{"compound": "CsCdBr3", "space_group": "P63/mmc", "method": "r²SCAN+rVV10", "effective mass of electrons [m_e]": 0.35}
{"compound": "RbBrF6", "space_group": "R-3m", "system": "+3% biaxial strain in the (10-10) plane", "method": "WC", "minimum optical phonon frequency ω_min at the Γ point (imaginary modes negative) [cm-1]": -50.58}
{"compound": "cubic double perovskite Sr2AlTaO6", "method": "r²SCAN with independent particles and HSE06's gap, where absorption reaches 1 per μm", "photon energy at which the absorption coefficient reaches 1 μm⁻¹ [eV]": 5.58}
{"compound": "Na3Mn3USe8", "space_group": "R-3m", "method": "HSE", "computed single-spin-channel band gap [eV]": 2.94}
{"compound": "Tl4VBr7", "space_group": "C2/m", "method": "r²SCAN+U+rVV10", "atomic volume [Å3/atom]": 32.0}
{"compound": "Mg2YSnN", "space_group": "P4/mmm", "system": "neutral Sn antisite on the Mg site (Sn_{Mg}), periodic cell with 30 atoms", "method": "r²SCAN+SOC", "N(E) within ~0.4 eV of EF [states/eV per atom]": 0.116}
{"compound": "(10-14)-oriented FeSiP3O11 surface", "space_group": "R-3c", "method": "r²SCAN+U", "remark": "perhaps lowered by a distortion", "γ_surf [J/m^2]": 1.15}
{"compound": "Al(100) (Fm-3m) grown on CaTiO3(010) (Pnma)", "method": "r²SCAN+rVV10", "minimum interfacial distance [Å]": 1.82, "interface dipole [eV]": 2.78}
{"compound": "MnNbS5", "space_group": "P21/m", "method": "r²SCAN+rVV10", "DOS at EF [per eV per atom]": 0.38}
{"compound": "Ca5MnO6", "space_group": "C2/m", "method": "r²SCAN+U", "B/G ratio": 1.58, "longitudinal sound velocity [km/s]": 7.86, "transverse acoustic velocity [km/s]": 4.61, "average acoustic velocity [km/s]": 5.11, "ΘD [K]": 642, "minimum lattice thermal conductivity κ_min [W/mK]": 1.7}
{"compound": "Li2HfTiIr2GeSi", "space_group": "R3m", "system": "temperature: 900, bands: hse06, carriers: holes, doping: 19", "method": "strained cells' levels (r²SCAN, without spin-orbit coupling)", "hole deformation potential Ξh [eV]": 1.6}
{"compound": "Cs2RhCl5", "space_group": "P4/mmm", "method": "GGA-PBEsol", "heat of formation [eV/atom]": -1.39}
{"compound": "BaSrB2O5", "space_group": "P21/c", "method": "r²SCAN", "closest B–O contact distance [Å]": 1.35, "closest Sr–O contact distance [Å]": 2.46, "closest Ba–O contact distance [Å]": 2.68}
{"compound": "CoIn6Sn2", "space_group": "P-62m", "method": "r²SCAN", "stiffness coefficient c11 [GPa]": 64.8, "stiffness coefficient c12 [GPa]": 57.0, "stiffness coefficient c13 [GPa]": 34.6, "stiffness coefficient c33 [GPa]": 74.5, "stiffness coefficient c44 [GPa]": 25.0}
{"compound": "Pt5S3Se6Te", "space_group": "P3m1", "system": "(0001)-plane biaxial strain: +0.75%", "method": "HSE06+D3(BJ)", "N(E) within ~0.4 eV of EF [states/eV per atom]": 0.195}
{"compound": "Ag2InGaTe4", "space_group": "I-4", "method": "r²SCAN", "computed energy gap [eV]": 0.66, "experimental value": "AgGa0.5In0.5Te2 (alloy, I-42d): band gap 1.14 eV (film, optical absorption)"}
{"compound": "C28H10F8S4", "space_group": "P21/c", "method": "optB88-vdW", "remark": "doubtful", "hole eff. mass (directional harmonic avg.) [m_e]": 2.138}
{"compound": "Fe5Sn", "space_group": "C2/m", "method": "r²SCAN", "shear modulus of elasticity [GPa]": 75.6, "Young's modulus E [GPa]": 195, "ν": 0.29, "mass per unit volume [g/cm³]": 8.40, "K [GPa]": 153, "universal anisotropy index (5G_V/GR + KV/KR − 6)": 1.6}
{"compound": "Ba2(PO4)I", "space_group": "P21/c", "method": "r²SCAN", "closest P–O contact distance [Å]": 1.53, "closest Ba–O contact distance [Å]": 2.63, "closest Ba–I contact distance [Å]": 3.63}
{"compound": "Zr3ZnC", "space_group": "Cmcm", "method": "r²SCAN", "ε″ (interband, 3 eV)": 11, "ε″ (interband, 5 eV)": 8.5}
{"compound": "Fe7C3", "space_group": "Pnma", "method": "vdW-DF3-opt2", "heat of formation [eV/atom]": 0.00}
{"compound": "Rb2Cr2O7", "space_group": "P-1", "method": "r²SCAN", "valence-band hole effective mass at an angle of 3° to c [m_e]": 5.3, "effective hole mass 16° away from the [1−10] direction [m_e]": 38}
{"compound": "(1 0 3)-oriented Ba2YFe3O8 surface", "space_group": "P4/mmm", "system": "top layer half a layer of O, then O and O", "method": "r²SCAN+U", "outward displacement of the outermost O atoms relative to the slab centre [Å]": 0.12}
{"compound": "B20 PtAl", "space_group": "P213", "system": "Si substituting for Al, 1 in 16", "method": "r²SCAN", "lattice parameter a [Å]": 4.874, "doped-site bond distance d_avg, averaged over the 7 nearest neighbours [Å]": 2.565, "atomic volume change ΔΩ/Ω0 [%]": -0.225}
{"compound": "Tl6MgCl8", "space_group": "Fm-3m", "method": "r²SCAN+rVV10 shifted to the HSE06 gap", "long-wavelength index of refraction": 1.95, "ion-clamped dielectric constant": 3.81, "RI at 589 nm": 2.02, "Abbe no.": 18, "direct-transition absorption onset at α = 1 × 10⁴ cm⁻¹ [eV]": 3.42, "computed absorption edge offset above Eg [eV]": 0.07}
{"compound": "1T-HfSe2", "space_group": "P-3m1", "system": "+0.8% axial strain in the [1-100] direction", "method": "rev-vdW-DF2", "remark": "without LO-TO splitting", "maximum zone-center phonon frequency (no LO-TO splitting) [cm-1]": 222}
{"compound": "Bi3ScTi3O12", "space_group": "Pc", "method": "r²SCAN", "stiffness coefficient c11 [GPa]": 133, "stiffness coefficient c12 [GPa]": 80.5, "stiffness coefficient c13 [GPa]": 59.9, "stiffness coefficient c22 [GPa]": 246, "stiffness coefficient c23 [GPa]": 50.3, "stiffness coefficient c33 [GPa]": 189}
{"compound": "FePS3", "space_group": "C2/m", "method": "BLYP", "remark": "it relaxed far from the starting structure; without LO-TO splitting", "maximum zone-center phonon frequency (no LO-TO splitting) [cm-1]": 516, "experimental value": "highest zone-centre phonon 580 cm⁻¹ (at room temperature, by Raman scattering, on a single crystal)"}
{"compound": "KNdS2", "space_group": "R-3m", "system": "H at an interstitial site (H_{i}), under the most favorable growth conditions for the defect", "method": "r²SCAN+rVV10 with HSE06 band edges", "formation energy in the +1 charge state with the Fermi level at the valence band maximum [eV]": -0.13, "formation energy in the -1 charge state with the Fermi level at the valence band maximum [eV]": 3.96}
{"compound": "Ca2PaRh2", "space_group": "C2/c", "method": "r²SCAN", "unscreened intraband plasma energy [eV]": 2.31, "minimum unscreened plasma energy over polarizations [eV]": 1.76, "lowest-energy plasmon [eV]": 12.76, "solar absorptance αs (opaque) [%]": 49, "visible transmittance T_vis at a film thickness of 10 nm [%]": 33, "energy width ΔE of the hyperbolic window [eV]": 0.00}
{"compound": "monoclinic LiYO2", "space_group": "P21/c", "method": "r²SCAN0", "total magnetic moment per atom [Bohr magnetons per atom]": 0.00}
{"compound": "SrLa2Pd9", "space_group": "R-3m", "method": "r²SCAN", "ε″ (interband, 0.5 eV)": 37, "ε″ (interband, 0.75 eV)": 42, "ε″ (interband, 1 eV)": 30, "ε″ (interband, 1.25 eV)": 31, "ε″ (interband, 1.5 eV)": 32, "ε″ (interband, 2 eV)": 21}